First-principles data

TiRhPtZn (#119) by r2SCAN meta-GGA (remark: metallic, and in good metals electrons carry most of the heat) → electron thermal conductivity ke at 300 K (WF law) 65 W m⁻¹ K⁻¹, B/G 2.47, speed of longitudinal sound waves 5.22 km s⁻¹, transverse sound velocity 2.68 km s⁻¹, average acoustic velocity 3.00 km s⁻¹, Debye temperature θD 368 K, glass limit of κ_lat 1.0 W m⁻¹ K⁻¹
delta-Ni2Al3 (P-3m1), at 300 K by r2SCAN meta-GGA (remark: metallic, and in good metals electrons carry most of the heat; the lattice part leaves out scattering by electrons, so may be too high) → electron thermal conductivity ke at 300 K (WF law) 150 W m⁻¹ K⁻¹, κL 14 W m⁻¹ K⁻¹, lattice thermal conductivity without isotope scattering 14 W m⁻¹ K⁻¹, polycrystalline lattice thermal conductivity (100 nm grain size) 8.4 W m⁻¹ K⁻¹, phonon thermal diffusivity 5.1 mm²/s, CV per unit volume 2.68 MJ/(m³ K), anharmonic phonon linewidth as a percentage of phonon frequency (weighted by heat capacity) 0.95
ZrTiGe (#189) by r2SCAN meta-GGA (remark: metallic, and in good metals electrons carry most of the heat) → electron thermal conductivity ke at 300 K (WF law) 19 W m⁻¹ K⁻¹, B/G 1.64, speed of longitudinal sound waves 6.23 km s⁻¹, transverse sound velocity 3.61 km s⁻¹, average acoustic velocity 4.01 km s⁻¹, Debye temperature θD 454 K, glass limit of κ_lat 1.1 W m⁻¹ K⁻¹
Mg2Si (#189) by r2SCAN meta-GGA (remark: metallic, and in good metals electrons carry most of the heat) → electron thermal conductivity ke at 300 K (WF law) 17 W m⁻¹ K⁻¹, B/G 1.63, speed of longitudinal sound waves 7.15 km s⁻¹, transverse sound velocity 4.16 km s⁻¹, average acoustic velocity 4.61 km s⁻¹, Debye temperature θD 510 K, glass limit of κ_lat 1.2 W m⁻¹ K⁻¹ [experiment: Mg2Si (Fm-3m): mean speed of sound = 5.35 km/s (resonant ultrasound), Debye temperature = 578 K (from elastic constants, from measured elastic constants)]
LaNiAl (#12) by r2SCAN meta-GGA (remark: metallic, and in good metals electrons carry most of the heat) → electron thermal conductivity ke at 300 K (WF law) 17 W m⁻¹ K⁻¹, B/G 2.02, speed of longitudinal sound waves 4.36 km s⁻¹, transverse sound velocity 2.38 km s⁻¹, average acoustic velocity 2.65 km s⁻¹, Debye temperature θD 287 K, glass limit of κ_lat 0.67 W m⁻¹ K⁻¹ [experiment: LaNiAl (phase not stated): Debye temperature = 228 K (calorimetric, heat capacity)]
V5Mo3 (Cmmm) by r2SCAN meta-GGA (remark: metallic, and in good metals electrons carry most of the heat) → electron thermal conductivity ke at 300 K (WF law) 52 W m⁻¹ K⁻¹, B/G 3.80, speed of longitudinal sound waves 6.13 km s⁻¹, transverse sound velocity 2.71 km s⁻¹, average acoustic velocity 3.06 km s⁻¹, Debye temperature θD 377 K, glass limit of κ_lat 1.1 W m⁻¹ K⁻¹
IrGe2 (#58) by r2SCAN meta-GGA (remark: metallic, and in good metals electrons carry most of the heat) → electron thermal conductivity ke at 300 K (WF law) 25 W m⁻¹ K⁻¹, B/G 1.96, speed of longitudinal sound waves 4.84 km s⁻¹, transverse sound velocity 2.67 km s⁻¹, average acoustic velocity 2.97 km s⁻¹, Debye temperature θD 343 K, glass limit of κ_lat 0.85 W m⁻¹ K⁻¹
SrMgZnAl2 (#44) by r2SCAN meta-GGA (remark: metallic, and in good metals electrons carry most of the heat) → electron thermal conductivity ke at 300 K (WF law) 60 W m⁻¹ K⁻¹, B/G 1.36, speed of longitudinal sound waves 5.47 km s⁻¹, transverse sound velocity 3.33 km s⁻¹, average acoustic velocity 3.68 km s⁻¹, Debye temperature θD 387 K, glass limit of κ_lat 0.84 W m⁻¹ K⁻¹
Pd2AgAl (#123) by r2SCAN meta-GGA (remark: metallic, and in good metals electrons carry most of the heat) → electron thermal conductivity ke at 300 K (WF law) 160 W m⁻¹ K⁻¹, B/G 2.83, speed of longitudinal sound waves 4.75 km s⁻¹, transverse sound velocity 2.33 km s⁻¹, average acoustic velocity 2.61 km s⁻¹, Debye temperature θD 315 K, glass limit of κ_lat 0.86 W m⁻¹ K⁻¹
NiSi (Pmmn), at 300 K by r2SCAN meta-GGA (remark: metallic, and in good metals electrons carry most of the heat; the lattice part leaves out scattering by electrons, so may be too high) → electron thermal conductivity ke at 300 K (WF law) 76 W m⁻¹ K⁻¹, a-axis lattice thermal conductivity of a single 100 nm grain 8.8 W m⁻¹ K⁻¹, b-axis lattice thermal conductivity of a single 100 nm grain 10 W m⁻¹ K⁻¹, κL ∥ c (within one 100 nm grain) 12 W m⁻¹ K⁻¹
MgNiRuAl (#216) by r2SCAN meta-GGA (remark: metallic, and in good metals electrons carry most of the heat) → electron thermal conductivity ke at 300 K (WF law) 160 W m⁻¹ K⁻¹, B/G 1.67, speed of longitudinal sound waves 6.54 km s⁻¹, transverse sound velocity 3.77 km s⁻¹, average acoustic velocity 4.19 km s⁻¹, Debye temperature θD 528 K, glass limit of κ_lat 1.4 W m⁻¹ K⁻¹
Sc4CS2 (Cmmm) by r2SCAN meta-GGA (remark: metallic, and in good metals electrons carry most of the heat) → electron thermal conductivity ke at 300 K (WF law) 26 W m⁻¹ K⁻¹, B/G 1.40, speed of longitudinal sound waves 7.36 km s⁻¹, transverse sound velocity 4.45 km s⁻¹, average acoustic velocity 4.92 km s⁻¹, Debye temperature θD 555 K, glass limit of κ_lat 1.3 W m⁻¹ K⁻¹
MoB (I41/amd) by r2SCAN meta-GGA (remark: metallic, and in good metals electrons carry most of the heat) → electron thermal conductivity ke at 300 K (WF law) 55 W m⁻¹ K⁻¹, B/G 1.50, speed of longitudinal sound waves 8.45 km s⁻¹, transverse sound velocity 5.02 km s⁻¹, average acoustic velocity 5.56 km s⁻¹, Debye temperature θD 761 K, glass limit of κ_lat 2.2 W m⁻¹ K⁻¹ [experiment: MoB (phase not stated): Debye temperature = 553 K (calorimetric, low-temperature specific heat)]
SrPdGe3 (#107) by r2SCAN meta-GGA (remark: metallic, and in good metals electrons carry most of the heat) → electron thermal conductivity ke at 300 K (WF law) 35 W m⁻¹ K⁻¹, B/G 2.60, speed of longitudinal sound waves 4.27 km s⁻¹, transverse sound velocity 2.16 km s⁻¹, average acoustic velocity 2.42 km s⁻¹, Debye temperature θD 262 K, glass limit of κ_lat 0.63 W m⁻¹ K⁻¹ [experiment: Debye temperature = 268 K (polycrystal, calorimetric, low-temperature heat capacity)]
SrMg2Au (#63) by r2SCAN meta-GGA (remark: metallic, and in good metals electrons carry most of the heat) → electron thermal conductivity ke at 300 K (WF law) 41 W m⁻¹ K⁻¹, B/G 1.86, speed of longitudinal sound waves 3.53 km s⁻¹, transverse sound velocity 1.98 km s⁻¹, average acoustic velocity 2.20 km s⁻¹, Debye temperature θD 221 K, glass limit of κ_lat 0.47 W m⁻¹ K⁻¹
Y3Si5 (#43) by r2SCAN meta-GGA (remark: metallic, and in good metals electrons carry most of the heat) → electron thermal conductivity ke at 300 K (WF law) 9.6 W m⁻¹ K⁻¹, B/G 1.43, speed of longitudinal sound waves 6.34 km s⁻¹, transverse sound velocity 3.81 km s⁻¹, average acoustic velocity 4.22 km s⁻¹, Debye temperature θD 461 K, glass limit of κ_lat 1.0 W m⁻¹ K⁻¹
Sr2Ag3In (#8) by r2SCAN meta-GGA (remark: metallic, and in good metals electrons carry most of the heat) → electron thermal conductivity ke at 300 K (WF law) 16 W m⁻¹ K⁻¹, B/G 3.22, speed of longitudinal sound waves 3.11 km s⁻¹, transverse sound velocity 1.46 km s⁻¹, average acoustic velocity 1.64 km s⁻¹, Debye temperature θD 164 K, glass limit of κ_lat 0.38 W m⁻¹ K⁻¹
YRh4CuGa2 (#123) by r2SCAN meta-GGA (remark: metallic, and in good metals electrons carry most of the heat) → PBEsol Wiedemann-Franz electronic thermal conductivity κel at 300 K 48 W m⁻¹ K⁻¹, B/G 2.62, speed of longitudinal sound waves 5.19 km s⁻¹, transverse sound velocity 2.61 km s⁻¹, average acoustic velocity 2.93 km s⁻¹, Debye temperature θD 356 K, glass limit of κ_lat 0.96 W m⁻¹ K⁻¹
Nb2NiSi2 (#71) by r2SCAN meta-GGA (remark: metallic, and in good metals electrons carry most of the heat) → electron thermal conductivity ke at 300 K (WF law) 29 W m⁻¹ K⁻¹, B/G 1.58, speed of longitudinal sound waves 7.50 km s⁻¹, transverse sound velocity 4.39 km s⁻¹, average acoustic velocity 4.87 km s⁻¹, Debye temperature θD 599 K, glass limit of κ_lat 1.5 W m⁻¹ K⁻¹
HfTi3 (#63) by r2SCAN meta-GGA (remark: metallic, and in good metals electrons carry most of the heat) → electron thermal conductivity ke at 300 K (WF law) 14 W m⁻¹ K⁻¹, B/G 2.13, speed of longitudinal sound waves 5.07 km s⁻¹, transverse sound velocity 2.72 km s⁻¹, average acoustic velocity 3.04 km s⁻¹, Debye temperature θD 341 K, glass limit of κ_lat 0.83 W m⁻¹ K⁻¹
Hf2ZrO (#9) by r2SCAN meta-GGA (remark: metallic, and in good metals electrons carry most of the heat) → electron thermal conductivity ke at 300 K (WF law) 14 W m⁻¹ K⁻¹, B/G 1.96, speed of longitudinal sound waves 4.80 km s⁻¹, transverse sound velocity 2.64 km s⁻¹, average acoustic velocity 2.95 km s⁻¹, Debye temperature θD 338 K, glass limit of κ_lat 0.84 W m⁻¹ K⁻¹
HfZr5N4 (#12) by r2SCAN meta-GGA (remark: metallic, and in good metals electrons carry most of the heat) → electron thermal conductivity ke at 300 K (WF law) 14 W m⁻¹ K⁻¹, B/G 2.01, speed of longitudinal sound waves 6.35 km s⁻¹, transverse sound velocity 3.47 km s⁻¹, average acoustic velocity 3.87 km s⁻¹, Debye temperature θD 473 K, glass limit of κ_lat 1.2 W m⁻¹ K⁻¹
ScHfMo4 (F-43m) by r2SCAN meta-GGA (remark: metallic, and in good metals electrons carry most of the heat) → electron thermal conductivity ke at 300 K (WF law) 40 W m⁻¹ K⁻¹, B/G 3.02, speed of longitudinal sound waves 5.36 km s⁻¹, transverse sound velocity 2.57 km s⁻¹, average acoustic velocity 2.89 km s⁻¹, Debye temperature θD 328 K, glass limit of κ_lat 0.85 W m⁻¹ K⁻¹
PdCu7 (#225) by r2SCAN meta-GGA (remark: metallic, and in good metals electrons carry most of the heat) → electron thermal conductivity ke at 300 K (WF law) 300 W m⁻¹ K⁻¹, B/G 2.72, speed of longitudinal sound waves 5.08 km s⁻¹, transverse sound velocity 2.53 km s⁻¹, average acoustic velocity 2.83 km s⁻¹, Debye temperature θD 369 K, glass limit of κ_lat 1.1 W m⁻¹ K⁻¹
Y3PtZn3Si2 (#189) by r2SCAN meta-GGA (remark: metallic, and in good metals electrons carry most of the heat) → electron thermal conductivity ke at 300 K (WF law) 11 W m⁻¹ K⁻¹, B/G 1.86, speed of longitudinal sound waves 4.86 km s⁻¹, transverse sound velocity 2.72 km s⁻¹, average acoustic velocity 3.02 km s⁻¹, Debye temperature θD 336 K, glass limit of κ_lat 0.80 W m⁻¹ K⁻¹
MoSi2-type Ti2Pd (I4/mmm), at 300 K by r2SCAN meta-GGA (remark: metallic, and in good metals electrons carry most of the heat; the lattice part leaves out scattering by electrons, so may be too high) → electron thermal conductivity ke at 300 K (WF law) 47 W m⁻¹ K⁻¹, lattice contribution to the thermal conductivity parallel to a 10 W m⁻¹ K⁻¹, phonon thermal conductivity along b 10 W m⁻¹ K⁻¹, κL along c 8.9 W m⁻¹ K⁻¹
Ag5Zn (#123) by r2SCAN meta-GGA (remark: metallic, and in good metals electrons carry most of the heat) → electron thermal conductivity ke at 300 K (WF law) 220 W m⁻¹ K⁻¹, B/G 3.63, speed of longitudinal sound waves 3.78 km s⁻¹, transverse sound velocity 1.70 km s⁻¹, average acoustic velocity 1.92 km s⁻¹, Debye temperature θD 223 K, glass limit of κ_lat 0.61 W m⁻¹ K⁻¹
MgRh3B (#221) by r2SCAN meta-GGA (remark: metallic, and in good metals electrons carry most of the heat) → electron thermal conductivity ke at 300 K (WF law) 35 W m⁻¹ K⁻¹, B/G 1.85, speed of longitudinal sound waves 6.30 km s⁻¹, transverse sound velocity 3.53 km s⁻¹, average acoustic velocity 3.93 km s⁻¹, Debye temperature θD 492 K, glass limit of κ_lat 1.3 W m⁻¹ K⁻¹
La2Ir (P-3m1) by r2SCAN+rVV10 (remark: metallic, and in good metals electrons carry most of the heat) → Wiedemann–Franz estimate of the electron thermal conductivity in r2SCAN at 300 K 23 W m⁻¹ K⁻¹, B/G 2.44, speed of longitudinal sound waves 2.36 km s⁻¹, transverse sound velocity 1.22 km s⁻¹, average acoustic velocity 1.36 km s⁻¹, Debye temperature θD 125 K, glass limit of κ_lat 0.25 W m⁻¹ K⁻¹
BaMgZn2Ga2 (P-3m1) by r2SCAN meta-GGA (remark: metallic, and in good metals electrons carry most of the heat) → electron thermal conductivity ke at 300 K (WF law) 25 W m⁻¹ K⁻¹, B/G 1.57, speed of longitudinal sound waves 4.23 km s⁻¹, transverse sound velocity 2.48 km s⁻¹, average acoustic velocity 2.75 km s⁻¹, Debye temperature θD 292 K, glass limit of κ_lat 0.65 W m⁻¹ K⁻¹
Ti4C3N (R-3m) by r2SCAN meta-GGA (remark: metallic, and in good metals electrons carry most of the heat) → electron thermal conductivity ke at 300 K (WF law) 53 W m⁻¹ K⁻¹, B/G 1.29, speed of longitudinal sound waves 10.5 km s⁻¹, transverse sound velocity 6.47 km s⁻¹, average acoustic velocity 7.14 km s⁻¹, Debye temperature θD 987 K, glass limit of κ_lat 2.8 W m⁻¹ K⁻¹
Sr2Pd3CuGe4 (#115) by r2SCAN meta-GGA (remark: metallic, and in good metals electrons carry most of the heat) → electron thermal conductivity ke at 300 K (WF law) 21 W m⁻¹ K⁻¹, B/G 2.34, speed of longitudinal sound waves 4.26 km s⁻¹, transverse sound velocity 2.22 km s⁻¹, average acoustic velocity 2.49 km s⁻¹, Debye temperature θD 275 K, glass limit of κ_lat 0.67 W m⁻¹ K⁻¹